{"compound": "CsAgPS₃", "space_group": "C2/m", "method": "HSE06 hybrid DFT", "calculated smallest valence-to-conduction band separation at the same k-point [eV]": 2.93, "calculated E_gap with SO coupling [eV]": 2.92}
{"compound": "La₄PdO₇ (lanthanum palladium oxide)", "space_group": "C2/m", "method": "HSE06 hybrid DFT", "calculated smallest valence-to-conduction band separation at the same k-point [eV]": 2.51, "calculated E_gap with SO coupling [eV]": 2.18}
{"compound": "RbLi₆NpO₆ (rubidium lithium neptunium oxide)", "space_group": "R-3m", "method": "r2SCAN+U", "calculated smallest valence-to-conduction band separation at the same k-point [eV]": 1.90, "calculated E_gap with SO coupling [eV]": 1.62}
{"compound": "Ni₂MnRhO₆ (nickel manganese rhodium oxide)", "space_group": "R3", "method": "HSE06 hybrid DFT", "calculated smallest valence-to-conduction band separation at the same k-point [eV]": 0.51}
{"compound": "RbCu2VS4", "space_group": "Ama2", "system": "on the r2SCAN structure", "method": "G₀W₀@r2SCAN", "calculated smallest valence-to-conduction band separation at the same k-point [eV]": 2.19, "experiment": "band gap = 1.45 eV (optical measurement)"}
{"compound": "Mg₂ScNbO₆ (magnesium scandium niobium oxide)", "space_group": "R3", "method": "r2SCAN meta-GGA", "calculated smallest valence-to-conduction band separation at the same k-point [eV]": 4.39}
{"compound": "Cs₂SrNb₂O₇ (cesium strontium niobium oxide)", "space_group": "C2/m", "method": "HSE06 hybrid DFT", "calculated smallest valence-to-conduction band separation at the same k-point [eV]": 3.73, "calculated E_gap with SO coupling [eV]": 3.10}
{"compound": "C9H14N4NiS4", "space_group": "P-1", "method": "HSE06 hybrid DFT", "calculated smallest valence-to-conduction band separation at the same k-point [eV]": 3.37, "calculated E_gap with SO coupling [eV]": 3.28}
{"compound": "K₃Cu₂HP₄O₁₄", "space_group": "P-1", "method": "HSE06 hybrid DFT", "calculated smallest valence-to-conduction band separation at the same k-point [eV]": 4.45}
{"compound": "Li₃FeN₂ (lithium iron nitride)", "space_group": "Ibam", "method": "r2SCAN meta-GGA", "calculated smallest valence-to-conduction band separation at the same k-point [eV]": 1.81}
{"compound": "ordered Ga₀.₇₅Al₀.₂₅P", "space_group": "P-43m", "method": "GW (G₀W₀@r2SCAN)", "calculated smallest valence-to-conduction band separation at the same k-point [eV]": 2.49, "renormalisation factor Z at the valence-band maximum": 0.78, "Z(CBM)": 0.80, "calculated E_gap with SO coupling [eV]": 2.43, "calculated minimum direct band gap with spin-orbit coupling [eV]": 2.47}
{"compound": "Fr2MnBr4", "space_group": "P21/m", "method": "HSE06 hybrid DFT", "calculated smallest valence-to-conduction band separation at the same k-point [eV]": 4.66, "calculated E_gap with SO coupling [eV]": 4.59}
{"compound": "Ba2InReO6", "space_group": "Fm-3m", "method": "HSE06 hybrid DFT", "calculated smallest valence-to-conduction band separation at the same k-point [eV]": 1.40}
{"compound": "Na₆Si₂Se₇", "space_group": "C2/c", "method": "r2SCAN+rVV10", "calculated smallest valence-to-conduction band separation at the same k-point [eV]": 2.89}
{"compound": "K₂PtCl₃F", "space_group": "Amm2", "method": "r2SCAN+rVV10", "calculated smallest valence-to-conduction band separation at the same k-point [eV]": 2.08, "calculated E_gap with SO coupling [eV]": 1.80}
{"compound": "β-BaHf(PO₄)₂", "method": "GW (G₀W₀@r2SCAN)", "calculated smallest valence-to-conduction band separation at the same k-point [eV]": 7.81, "renormalisation factor Z at the valence-band maximum": 0.79, "Z(CBM)": 0.85, "calculated E_gap with SO coupling [eV]": 7.70, "calculated minimum direct band gap with spin-orbit coupling [eV]": 7.76}
{"compound": "Co₈O₂(AsO₆)(AsO₄)₂", "space_group": "C2/m", "method": "HSE06 hybrid DFT", "calculated smallest valence-to-conduction band separation at the same k-point [eV]": 0.38}
{"compound": "BiNbReO₆ (bismuth niobium rhenium oxide)", "space_group": "Pna2₁", "method": "HSE06 hybrid DFT", "calculated smallest valence-to-conduction band separation at the same k-point [eV]": 2.39, "D_calc [g/cm^3]": 8.34, "energy relative to competing phases [meV atom⁻¹]": 60}
{"compound": "K₂Se₅ (potassium selenide)", "space_group": "C2/m", "method": "HSE06 hybrid DFT", "calculated smallest valence-to-conduction band separation at the same k-point [eV]": 1.77, "calculated E_gap with SO coupling [eV]": 1.35}
{"compound": "Ca₂PtPuO₆ (calcium platinum plutonium oxide)", "space_group": "C2/m", "method": "HSE06 hybrid DFT", "calculated smallest valence-to-conduction band separation at the same k-point [eV]": 1.71}
{"compound": "ZnO (zinc oxide)", "space_group": "I4/m", "method": "HSE06 hybrid DFT", "calculated smallest valence-to-conduction band separation at the same k-point [eV]": 2.80, "D_calc [g/cm^3]": 4.77, "energy relative to competing phases [meV atom⁻¹]": 94, "experiment": "ZnO (hexagonal, P63mc): band gap = 3.3 eV; ZnO (wurtzite, P63mc): density = 5.675 g/cm³ (298 K, X-ray)"}
{"compound": "K₃Sr₂RhO₆ (potassium strontium rhodium oxide)", "space_group": "C2/m", "method": "r2SCAN meta-GGA", "calculated smallest valence-to-conduction band separation at the same k-point [eV]": 0.33}
{"compound": "LaAmI₄ (lanthanum americium iodide)", "space_group": "C2/c", "method": "HSE06 hybrid DFT", "calculated smallest valence-to-conduction band separation at the same k-point [eV]": 0.55}
{"compound": "K₅PdO₂I", "space_group": "P4/mmm", "method": "HSE06 hybrid DFT", "calculated smallest valence-to-conduction band separation at the same k-point [eV]": 1.71, "calculated E_gap with SO coupling [eV]": 1.55, "calculated minimum direct band gap with spin-orbit coupling [eV]": 1.67}